DFT results

* rutile (TiO2): hybrid DFT (HSE06) calculated band gap 3.32 eV; vs lab value: band gap = 3.0 eV (rutile, bulk)
* pyrochlore La2Hf2O7: DD-r²SCANH with spin-orbit coupling calculated band gap 6.86 eV; vs lab value: La2Hf2O7 (pyrochlore, Fd-3m): optical gap = 5.55 eV (film, indirect, annealed at 950 C, transmittance Tauc plot)
* orthorhombic Rb2WSe4 in Pnma: HSEsol calculated band gap 1.99 eV
* rhombohedral Sr2Y5As5 in R-3m: r²SCAN+rVV10 calculated band gap 0.00 eV
* orthorhombic CaCN2 in Pnnm: hybrid DFT (HSE06) calculated band gap 5.61 eV
* rhombohedral V2MoB6 in R-3m: DFT (r2SCAN) calculated band gap 0.00 eV
* WMo in Ama2, +1.2% biaxial strain in the (010) plane: DFT (PBE) calculated band gap 0.00 eV
* hexagonal Ba7Cu3H17 in P63mc: DFT (r2SCAN) calculated band gap 2.38 eV
* rhombohedral Y2CdP2Br2 in R3m, -0.75% biaxial strain in the (0001) plane: TPSS calculated band gap 0.49 eV
* rhombohedral CsSbCl6 in R-3m: hybrid DFT (HSE06) calculated band gap 2.66 eV
* hexagonal Li3Sb: HSE06@PBE calculated band gap 0.99 eV; vs lab value: band gap = 1.0 eV (α, Na3As type, thermal gap, approximate)
* cubic BaSnO3, started as R3m: HSE06@PBE calculated band gap 2.51 eV; vs lab value: band gap = 2.99 eV (cubic perovskite, single crystal, 298 K, indirect, melt-grown, undoped, optical absorption)
* cubic LuBe13 in Fm-3c: DFT (r2SCAN) calculated band gap 0.00 eV
* monoclinic CsNaP2S6 in C2: r²SCAN+rVV10 calculated band gap 3.00 eV
* 3C-GaP, -0.5% biaxial strain in the (001) plane: DFT (PBE) calculated band gap 1.53 eV; vs lab value: unstrained GaP (F-43m): band gap = 2.26 eV (300 K)
* zinc-blende AlSb, at 1 GPa: GW (G0W0 from PBE) calculated band gap 1.68 eV; vs lab value: AlSb (zincblende, F-43m) at ambient pressure: band gap = 1.58 eV (300 K)